Measured properties

composition, source, cell volume V [Å³]
"Zn2VO(PO4)2 (tetragonal, I4cm, 56 atoms per cell, powder XRD)", experimental, 719
"Mg2GeO4 (spinel, Fd-3m, 56 atoms per cell)", experimental, 561
"K2InSi4HO11 (P21/m, 76 atoms per cell, 293 K, diffraction)", experimental, 1030
"CeAlSi (I41md, Z = 4, powder X-ray diffraction)", experimental, 263
"Na4BeAlSi4ClO12 (I-4, Z = 2, 306 K, diffraction)", experimental, 659
"C3H10O3NCl (P212121, Z = 4, 150 K, diffraction)", experimental, 723
"Li3GaN2 (Ia-3, Z = 16)", experimental, 886
"NpBr3 (P63/m, 8 atoms per cell, diffraction)", experimental, 238
"La3InN (Pm-3m, 5 atoms per cell, powder X-ray diffraction)", experimental, 135
"Os2B3 (hexagonal, P63/mmc, 10 atoms per cell)", experimental, 95
"CaIn2Cu (Cmcm, Z = 4, diffraction)", experimental, 353
"CH4N5 (P21/c, Z = 8, 150 K, diffraction)", experimental, 750
"Pd2HfAl (L2_1 Heusler, Fm-3m, 16 atoms per cell, polycrystal, powder XRD)", experimental, 259
"Nd2ClCN3 (Cmmm, Z = 4, indexed powder X-ray pattern)", experimental, 476
"ErSnPt2 (P63/mmc, 8 atoms per cell, diffraction)", experimental, 157
"Ca5Au2 (C2/c, 28 atoms per cell, diffraction)", experimental, 882
"Fe4N (γ, Pm-3m, 5 atoms per cell, powder, in multiphase product, ammonia at 450 C, X-ray diffraction)", experimental, 55
"SmRu2 (MgZn2 type (C14), P63/mmc, Z = 4)", experimental, 217
"Ni6MnO8 (Fm-3m, Z = 4)", experimental, 574
"Ba3Rh(CN)3 (P63/m, Z = 2, 293 K, synchrotron powder diffraction)", experimental, 429
"EuAgP (P63/mmc, Z = 2)", experimental, 135
"CoAs3 (skutterudite, Im-3, 32 atoms per cell, 298 K)", experimental, 553
"ThV2SeO9 (Pbcm, 52 atoms per cell, 100 K, diffraction)", experimental, 708
"Ir2MnAl (L21, Fm-3m, Z = 4, 298 K)", experimental, 219
"NbFeGe (Ima2, Z = 12, single crystal, single-crystal X-ray diffraction)", experimental, 523
"ZrBr (R-3m, hexagonal axes, 12 atoms per cell, powder, X-ray diffraction)", experimental, 299
"HC2S2N2 (C2/c, Z = 8, 291 K, diffraction)", experimental, 843
"CeS2 (Pnma, Z = 8, diffraction)", experimental, 538
"C7H7BrN2O (P-1, Z = 2, 295 K, diffraction)", experimental, 395
"BaHo2PdO5 (P4/mbm, 18 atoms per cell, diffraction)", experimental, 249
"Ir (fcc, Fm-3m, 4 atoms per cell, synthetic)", experimental, 57
"Zn3Pb3TeP2O14 (kuksite, trigonal, P321, Z = 1)", experimental, 317